Simulation summary

ZrO2 (space group Pca21), Y on Zr's site
functional: r2SCAN with HSE06 band edges
number of unpaired electrons in the +1 charge state: 0.00
number of unpaired electrons in the 0 charge state: 1
number of unpaired electrons in the -1 charge state: 0.00

Pt₄Si (space group P4/nmm, no. 129), (100)-oriented surface, 3.9 Å thick layer
functional: BLYP
remark: doubtful
electronic density of states near the Fermi level (within about 0.2 eV): 0.731 states/eV per atom

Mg₄Pt₂GaAl (space group P-6m2, no. 187)
functional: r2SCAN
DOS at EF with SOC: 0.25 per eV per atom

PbPaUS₆ (space group P-31c, no. 163)
functional: r2SCAN+rVV10
absolute value of the spin moment μS at the U site (SOC included): 1.06 μB

Sc8FeAl2 (space group C2/m)
functional: r2SCAN
unscreened plasma frequency: 1.69 eV
vF,rms: 1.83 ×10⁵ m/s
figure of merit ρ0λ: 33.5 ×10⁻¹⁶ Ω m²
smallest principal plasma frequency: 1.34 eV
highest plasma frequency ωp in any direction: 1.91 eV
ρλ product along the best axis: 26.8 ×10⁻¹⁶ Ω m²

NiMnO₂F₂ (space group P2/c, no. 13)
functional: Boltzmann equation in r2SCAN+U
off-diagonal share of the phonon thermal conductivity at 300 K in an r2SCAN+U BTE calculation: 1.85 %
mean fractional linewidth ⟨Γ/ω⟩ at T = 300 K from the r2SCAN+U phonon Boltzmann equation: 0.83 %

Ti₃Ni₄ (space group R-3, no. 148), at 3 GPa
functional: r2SCAN
average volume per atom: 12.7 Å^3/atom
expt.: Ti3Ni4 (R-3) at ambient pressure: volume 13.23 Å³/atom (diffraction)

C₆H₄CuN₄O₂ (space group P2₁2₁2₁, no. 19)
functional: r2SCAN+rVV10
per-atom electron population of the occupied N(2p) states: 3.3
normalized first moment of the occupied N 2p projected density of states about the VBM: -4.95 eV
per-atom electron population of the occupied H(1s) states: 0.7
normalized first moment of the occupied H 1s projected density of states about the VBM: -6.32 eV

BaB2GeO6 (space group R-3), +1.5% uniaxial strain along [0001], other dimensions held
functional: r2SCAN
remark: without LO-TO splitting
ω_max(Γ): 1231 1/cm

Rb₃NpSe₄ (space group P2/c, no. 13)
functional: r2SCAN+rVV10
E_hull: 57 meV atom⁻¹
E_coh per atom: 3.70 eV per atom
density: 4.86 g/cm3
formation energy per atom including spin-orbit coupling: -1.433 eV per atom

HfO2 (space group Pca21), interstitial As
functional: r2SCAN with HSE06 band edges
ε(5+/3+) − Ev: 1.88 eV
Ec − ε(5+/3+): 4.21 eV
ε(3+/+) − Ev: 2.97 eV
Ec − ε(3+/+): 3.12 eV
ε(+/-) − Ev: 3.60 eV
Ec − ε(+/-): 2.48 eV

Ni₅PdGa₂ (space group Pbam, no. 55)
functional: r2SCAN+SOC
Pd orbital moment for magnetization along the c axis: 0.005 μB
orbital moment μL of Pd for b-axis magnetisation: 0.004 μB

Ca₃ZnGe₅O₁₄ (space group P321, no. 150)
functional: r2SCAN
298 K rms displacement ⟨u_c²⟩^(1/2) of oxygen atoms: 0.097 Å
298 K rms displacement ⟨u_⊥c²⟩^(1/2) of oxygen atoms: 0.106 Å

Ta₅W₄Zn (space group P4/mmm, no. 123)
functional: r2SCAN
shortest Ta–W distance: 2.75 Å
shortest Ta–Zn distance: 2.76 Å

TlOBr (space group Pmmn, no. 59)
functional: r2SCAN+rVV10
average volume per atom: 22.9 Å^3/atom

BaLaIn₂ (space group P4/mmm, no. 123)
functional: r2SCAN
width of the photon-energy range with hyperbolic dispersion: 0.00 eV
average imaginary part of the interband relative permittivity (800–2500 nm): 25

Ca4(CN2)N2 (space group Pnma), interstitial Ca
functional: r2SCAN with HSE06 band edges
remark: further charges may be stable
emission FWHM at 300 K for hole capture in charge state 0: 0.61 eV

TiSbTe (space group Immm)
functional: r2SCAN
DOS at EF with SOC: 0.11 per eV per atom

BaSrZn₂Sn₂ (space group P-3m1, no. 164), (0001)-oriented surface, top layer a half layer of Ba, then ZnSn
functional: r2SCAN
specific surface energy: 0.76 J/m²

NaFe₃(SO₄)₂(OH)₆ (space group C2, no. 5)
functional: r2SCAN+U
elastic constant C11: 79.7 GPa
elastic constant C12: 33.0 GPa
elastic constant C13: 33.2 GPa
elastic constant C22: 146 GPa
elastic constant C23: 42.5 GPa
elastic constant C33: 134 GPa

LaGaOS2 (space group Pbcm), electrons
functional: r2SCAN+SOC
S (300 K, doping 1e+18 cm⁻³): -482 μV K⁻¹
S (300 K, doping 1e+19 cm⁻³): -287 μV K⁻¹
S (300 K, doping 1e+20 cm⁻³): -116 μV K⁻¹

Ga₅PAs₄ (space group I-4m2, no. 119)
functional: PBEsol
softest optical mode frequency at q = 0 (negative if unstable): 60.49 1/cm

YZn5 (space group P6/mmm)
functional: r2SCAN
unscreened plasma energy of the conduction electrons: 5.94 eV
lowest unscreened intraband plasma energy over electric-field directions: 5.16 eV
lowest plasmon energy: 13.30 eV
plasmonic quality factor −ε1/ε2 at 633 nm: 0.62
solar-weighted absorptance of an optically thick sample: 34 %
visible light transmission (VLT) through a 10 nm film: 28 %

Li8GdO6 (space group R-3)
functional: r2SCAN
magnetic moment on the gadolinium atom: 6.70 μB
magnetic moment on the oxygen atom: -0.14 μB

Ba₆Ni₅O₁₅ (space group R32, no. 155), at 9 GPa
functional: r2SCAN
remark: doubtful: two programs disagree under PBEsol
shortest Ba–X distance (X in the first shell): 2.496 Å

ScHfIrAu (space group P4mm)
functional: r2SCAN
density of states at the Fermi level: 0.73 per eV per atom

arsenopyrite-type RuSbS, Br atom occupying a S lattice site (Br_S)
functional: r2SCAN with HSE06 band edges
number of unpaired electrons in the +1 charge state: 0.00
number of unpaired electrons in the 0 charge state: 1
number of unpaired electrons in the -1 charge state: 0.00

SrZnGa₃ (space group I4mm, no. 107)
functional: r2SCAN
interband contribution to ε2 at 0.5 eV: 30
interband contribution to ε2 at 0.75 eV: 21
interband contribution to ε2 at 1 eV: 15
interband contribution to ε2 at 1.25 eV: 13
interband contribution to ε2 at 1.5 eV: 19
interband contribution to ε2 at 2 eV: 22

Na2Tl2MnO6 (space group C2/m)
functional: HSE06
calculated band gap: 2.45 eV

NbV2Ga4 (space group I4/mmm)
functional: r2SCAN
mean Nb Bader volume: 16.7 Å³
mean V Bader volume: 11.3 Å³
mean Ga Bader volume: 16.4 Å³

CoB (space group P-6m2), on the lattice of RuB
functional: optB88-vdW
magnetization M: 0.16 μB/atom

La2RhAuCd4 (space group Amm2)
functional: r2SCAN
average volume per atom: 23.6 Å^3/atom